First-principles data

orthorhombic tantalum(V) nitride by r2SCAN → elastic constant (C44) 125 GPa, elastic constant (C55) 133 GPa, elastic constant (C66) 63.5 GPa
amorphous C:H (95 at.% C and 5 at.% H, 3.254 g/cc) by r²SCAN+rVV10 (remark: a learned potential made the glass; the glass is under strong stress; this method failed its lab check; its conductivities tend to be low) → Allen-Feldman thermal conductivity at 300 K 2.39 W/(m K), thermal diffusivity at 300 K 1.21 mm²/s
tetragonal RbGeBr₂Cl in P4/mmm, no. 123 by r²SCAN+rVV10 → field gradient Vzz (Rb) -0.26 ×10²¹ V/m², field gradient's asymmetry (Rb) 0.00, quadrupole coupling size (Rb) 0.825 MHz, highest NQR line (Rb) 0.412 MHz, field gradient Vzz (Ge) 1.14 ×10²¹ V/m², field gradient's asymmetry (Ge) 0.00
orthorhombic Rb₂Hg₃Se₂S₂ in Pbcn, no. 60 by r2SCAN → shear modulus 9 GPa, Young's modulus 24 GPa
Zr2Ga in I4/mcm by PET-MAD-S 1.6 (machine-learned potential) → lowest optical phonon at the zone centre (negative if imaginary) 94.42 cm⁻¹
cubic TbHg(110) on a cubic DyH₂(111) substrate by r²SCAN+rVV10 → work of separation 1.50 J/m², shortest distance across 2.24 Å, contact potential 0.76 eV
triclinic C₁₄H₁₂ClIN₂O₃ in P1̄, no. 2 by r²SCAN+rVV10 → mean electron mass 6.00 m_e
orthorhombic mercury(II) oxide by LDA (remark: doubtful: it relaxed to a cell whose proportions differ from the given one's by over 8%) → volume 14.3 Å³/atom; vs expt.: volume 16.07 Å³/atom (diffraction)
trigonal ordered Mg₂.₅Zn₀.₅Sb₂ in P3m1, no. 156 by HSE06 → calculated least direct gap 1.30 eV
Nb12Mn3Ru in Pm-3m, double counting: fixed, bands: r2scan, kelvin: 600 by r²SCAN+DMFT at 600 K with a fixed double counting → magnetic ions' share of the states at the poorer edge of the gap by DMFT, taken as 0 if there is no gap or a wide band sets it 0.00 %
monoclinic Cu₂HgSnSe₃Te in Cm, no. 8 by r2SCAN → volume 26.0 Å³/atom
trigonal LiCdScF₆ (lithium cadmium scandium fluoride) in P3̄1c, no. 163 by r2SCAN → electron mass (in the ab plane) 0.77 m_e, electron mass (along c) 0.67 m_e